First-principles data

Crystal  Symmetry  System  Functional  Remark  Result  observed
Rb2PbSn2S4  C2/m  -  r2SCAN+rVV10  -  4p orbital population per Rb atom (occupied states) 6.0; barycentre of the filled part of the Rb 4p band referenced to the valence band edge Ev -11.83 eV; 6s orbital population per Pb atom (occupied states) 2.0; barycentre of the filled part of the Pb 6s band referenced to the valence band edge Ev -7.47 eV; 6p orbital population per Pb atom (occupied states) 1.5; 5s orbital population per Sn atom (occupied states) 1.6  -
Rb2MnSnS4  I-4, no. 82  -  r2SCAN+rVV10  -  Vzz(S) 13.3 ×10²¹ V/m²; S quadrupolar asymmetry parameter ηQ 0.10; magnitude of CQ(S) 22.2 MHz; highest ν_NQR(S) 11.1 MHz  -
La2SiO5  P21/c  Al on Si's site  r2SCAN with HSE06 band edges  further charges may be stable  number of unpaired spins in charge state 0 1; number of unpaired spins in charge state -1 0.00  -
Co2CrGe  Fm-3m, no. 225  -  r2SCAN  -  Im ε_inter at ħω = 3 eV 28; Im ε_inter at ħω = 5 eV 8.0  -
Li2Ti2(PO4)3  Pbcn, no. 60  -  HSE06  -  highest Ti on-site moment magnitude within atom-centered spheres 0.37 Bohr magnetons  -
La3AuGe  P-1  -  r2SCAN  -  density of states at the Fermi level 0.71 per eV per atom  -
Y3IrPd2  Cmmm  -  r2SCAN  -  Y 4d partial density of states at the Fermi level per eV per Y atom 0.52; Ir 5d partial density of states at the Fermi level per eV per Ir atom 0.39; Pd 4d partial density of states at the Fermi level per eV per Pd atom 0.17  -
K2MnI2Cl2  C2/m, no. 12  -  r2SCAN+U+rVV10  -  VB1–VB2 splitting in the spin channel of the VBM 0.01 eV  -
In3VF6  Pnnm, no. 58  -  r2SCAN+U  -  convex hull distance ΔE_hull 34 meV/atom; ρ 4.63 g cm⁻³  -
Ag2Te3  Immm, no. 71  -  r2SCAN+rVV10  -  reflectance at 450 nm 55 %; reflectance at 550 nm 69 %; reflectance at 633 nm 71 %; reflectance at 650 nm 71 %  -
Sc3Rh2Sn  P4/mmm  -  r2SCAN  -  lightness (L*) 76; a* 1; colour coordinate b* 6; C* 6  -
SrZnAsO  P-3m1  -  r2SCAN  -  Frohlich parameter (hole) 0.94; electron Fröhlich coupling constant 0.53  -
MgGeS3  C2/m, no. 12  -  r2SCAN+rVV10  -  convex hull distance ΔE_hull 88 meV/atom; E_coh 3.88 eV/atom; ρ 2.92 g cm⁻³  -
Ba4BiTeO  P21/m  neutral Ba vacancy (14-fold site), 28-atom cell  GAM  -  N(E) within ~0.4 eV of EF 0.493 states/eV per atom  -
Li4NCl  R-3m  +1.5% biaxial strain in the (10-10) plane  PBEsol  -  cell volume per atom 12.6 Å³ per atom  -
SnSeS  C2/m, no. 12  119Sn Mössbauer effect  r2SCAN+rVV10  -  isomer shift (IS) at the Sn site relative to CaSnO3 or SnO2 1.21 mm/s; QS(Sn) -0.06 mm/s; Vzz(Sn) 0.70 ×10²¹ V/m²; Sn quadrupolar asymmetry parameter ηQ 0.75  -
tetradymite-type Bi2Te2Se  -  uniaxial strain ε = -3% along [1-100]  GW (G0W0@r2SCAN)  -  calculated direct band gap 0.728 eV  unstrained Bi2Te2Se (kawazulite, rhombohedral tetradymite-type, R-3m): band gap 0.28 eV (295 K, infrared transmission)
V2CrFe  P4/mmm  -  r2SCAN  -  11 component of the elastic stiffness tensor in Voigt notation 234 GPa; 12 component of the elastic stiffness tensor in Voigt notation 65.7 GPa; 13 component of the elastic stiffness tensor in Voigt notation 37.2 GPa; 33 component of the elastic stiffness tensor in Voigt notation 280 GPa; 44 component of the elastic stiffness tensor in Voigt notation 82.4 GPa; 66 component of the elastic stiffness tensor in Voigt notation 121 GPa  -
AgCuGeSe3  Cc, no. 9  point defect v_Ag  HSE06  -  acceptor ionization energy (-/0) 0.16 eV; E_CBM - E(-/0) 0.29 eV  -
Mg2GaAl2  Cmmm, no. 65  -  r2SCAN  -  lightness (L*) 93; a* 0.00; colour coordinate b* -1; C* 1  -
Cu2CdGeTe2S2  C2, no. 5  -  HSE06 + SOC  -  intrinsic σ/τ along the most conductive axis at 600 K 0.00026 ×10¹⁸ per Ω m s; intrinsic σ/τ along the most conductive axis at 900 K 0.011 ×10¹⁸ per Ω m s; relaxation-time-normalized conductivity at 600 K (undoped, second-highest principal value) 0.00024 ×10¹⁸ per Ω m s; relaxation-time-normalized conductivity at 900 K (undoped, second-highest principal value) 0.011 ×10¹⁸ per Ω m s; electrical conductivity divided by relaxation time (undoped, third-best conducting axis, 600 K) 0.00020 ×10¹⁸ per Ω m s; electrical conductivity divided by relaxation time (undoped, third-best conducting axis, 900 K) 0.010 ×10¹⁸ per Ω m s  -
Y3Au3Ag3Al2Ga  Imm2, no. 44  uniaxial strain ε = +2.4% along [001]  PET-MAD-S 1.6 (machine-learned potential)  -  cell volume per atom 19.8 Å³ per atom  -
film of Tc (10-10) [P6_3/mmc] on Ba4Sb2O (001) [I4/mmm]  -  -  r2SCAN+rVV10  this method failed a lab check: work of separation  work of separation per unit area 1.47 J/m²  -
Sc3ZrIr  C2/m, no. 12  -  r2SCAN  -  number of electrons per f.u. not assigned to any atom 0.08  -